compound	conventional cell volume (measured) [Å³]
BaMn2Sb2 (tetragonal ThCr2Si2-type, I4/mmm, Z = 2, single crystal, 300 K, single-crystal XRD)	277.1
Rh3Se8 (R-3, hexagonal axes, Z = 3, diffraction)	644.7
Ba4SiAs4 (P-43n, 72 atoms per cell, single crystal, X-ray diffraction)	2356
K3W2Cl9 (K7_1 type, P63/m, Z = 2)	720.8
Ca2SiO4 (P21/c, 28 atoms per cell, diffraction)	346.5
Ni2MnIn (L2_1 Heusler, cubic, Fm-3m, 16 atoms per cell, 293 K, X-ray diffraction)	223.3
MgPtSb (filled zincblende type, F-43m, 12 atoms per cell)	245.7
ThC (Fm-3m, Z = 4)	152.6
Na2BH4ClO4 (P4/nmm, 24 atoms per cell, diffraction)	255.5
EuGa2Al2 (I4/mmm, Z = 2, single crystal, 85 K, synchrotron single-crystal X-ray diffraction)	205.8
Cs2Hg2H2I4Br2O (Pc, 26 atoms per cell, 296 K, diffraction)	891.8
Ni4Ti3 (R-3, hexagonal axes, Z = 6, hexagonal cell)	555.5
Cs2LiEuCl6 (elpasolite (cubic K2NaAlF6 type), Fm-3m, Z = 4, powder X-ray diffraction)	1176
K2UH6C2SO13 (P-1, Z = 2, diffraction)	641.9
AlAs (zincblende, F-43m, Z = 4, 291 K)	181.3
C (Fd-3m, 8 atoms per cell, 313 K, diffraction)	45.38